First-principles data

* Ni0.938Cu0.062O in Fm-3m, random alloy: hybrid DFT (HSE06) calculated bandgap energy 2.95 eV
* Sn₂PtSe₆ in P-31m, #162, +1.5% biaxial strain parallel to (0001): DD-RSH-CAM calculated bandgap energy 1.34 eV
* CdIn2S4 in Fd-3m, on the r2SCAN structure: QSGW with the vertex calculated bandgap energy 2.54 eV; vs lab value: band gap = 2.2 eV (spinel, 298 K, indirect)
* AuAlS2 in I-42d: DD-PBE0 calculated bandgap energy 1.86 eV
* CO2 in P42/mnm, started as P41212: evGW0@r2SCAN calculated bandgap energy 10.91 eV
* Sr₂OSe in P2₁/c, #14: hybrid DFT (HSE06) calculated bandgap energy 4.17 eV
* LaRh6In5 in Cmmm, (010) surface, 6.8 Å film: DFT (PBEsol) calculated bandgap energy 0.00 eV
* α-gallia: hybrid DFT (HSE06) calculated bandgap energy 4.62 eV; vs lab value: band gap = 5.1 eV (α, corundum)
* chalcopyrite magnesium silicon arsenide: hybrid DFT (HSE06) calculated bandgap energy 1.81 eV; vs lab value: band gap = 1.83 eV
* Si₃H₁₀Cl₂N₂O₄ in P-1, #2: TASK calculated bandgap energy 6.25 eV
* stannic sulfide, 2D form, in-plane ε_xx = ε_yy = -1.2%: DFT (r2SCAN) calculated bandgap energy 1.95 eV
* Ir₃SnPb₂ in R32, #155: hybrid DFT (HSE06) calculated bandgap energy 0.00 eV
* KInSiGeO₆ in C2, #5: DFT (r2SCAN) calculated bandgap energy 3.77 eV
* KTl₂SrBr₅ in Cmc2₁, #36: r2SCAN+rVV10 calculated bandgap energy 3.37 eV
* CsCd₅Cl₁₁ in C2/m, #12: hybrid DFT (HSE06) calculated bandgap energy 4.45 eV
* CuCrHfSe₄ in Imma, #74: DFT (r2SCAN) calculated bandgap energy 0.26 eV
* KAg₂PS₄ in I-42m, #121, structure relaxed at the r²SCAN level: G0W0@HSE06 calculated bandgap energy 2.77 eV; vs lab value: optical gap = 2.92 eV (at an unstated temperature, from a Tauc plot)
* ordered GeMg₁.₅Zn₀.₅O₃ in P4mm, #99: r2SCAN+rVV10 calculated bandgap energy 0.68 eV
* CsSmGeSe₄ in P2₁2₁2₁, #19: hybrid DFT (HSE06) (remark: 4f levels left out) calculated bandgap energy 2.65 eV; vs lab value: band gap = 2.2 eV (orthorhombic)
* Na₃Sm₂TmS₆ in C2/m, #12: hybrid DFT (HSE06) (remark: 4f levels left out) calculated bandgap energy 3.16 eV
* Zr2Zn3 in P4/mbm: DFT (r2SCAN) calculated bandgap energy 0.00 eV
* scandium monosilicate in Pnnm, #58: HSEsol calculated bandgap energy 6.52 eV
* Bi2NiO6 in P42/mnm: hybrid DFT (HSE06) calculated bandgap energy 0.78 eV
* Y₂RuAl in P4/mmm, #123: DFT (PBEsol) calculated bandgap energy 0.00 eV
* zincblende aluminium antimonide: WC calculated bandgap energy 1.15 eV; vs lab value: band gap = 1.62 eV (cubic, 298 K)
* Ca₂GaSi in P2₁/m, #11: DFT (r2SCAN) calculated bandgap energy 0.00 eV
* La₂SbTe in C2/m, #12: DFT (r2SCAN) calculated bandgap energy 0.00 eV
* Rb₂Ge₂Se₅ in C2/c, #15: r2SCAN+rVV10 calculated bandgap energy 1.99 eV
* Cu₃SbSe₃ in Pnma, #62, structure relaxed at the r²SCAN level: r2SCAN0 calculated bandgap energy 2.12 eV; vs lab value: band gap = 0.95 eV (powder, 295 K, optical absorption edge)
* Cs₃Y₃ZrS₈ in R-3m, #166: hybrid DFT (HSE06) calculated bandgap energy 2.70 eV
* BeZn5S4Te2 in P3m1: hybrid DFT (HSE06) calculated bandgap energy 1.31 eV
* carborundum in Imm2, #44, +0.8% biaxial strain parallel to (100): GW (G0W0@r2SCAN) calculated bandgap energy 1.25 eV; vs lab value: unstrained SiC (2H, P63mc): band gap = 3.2 eV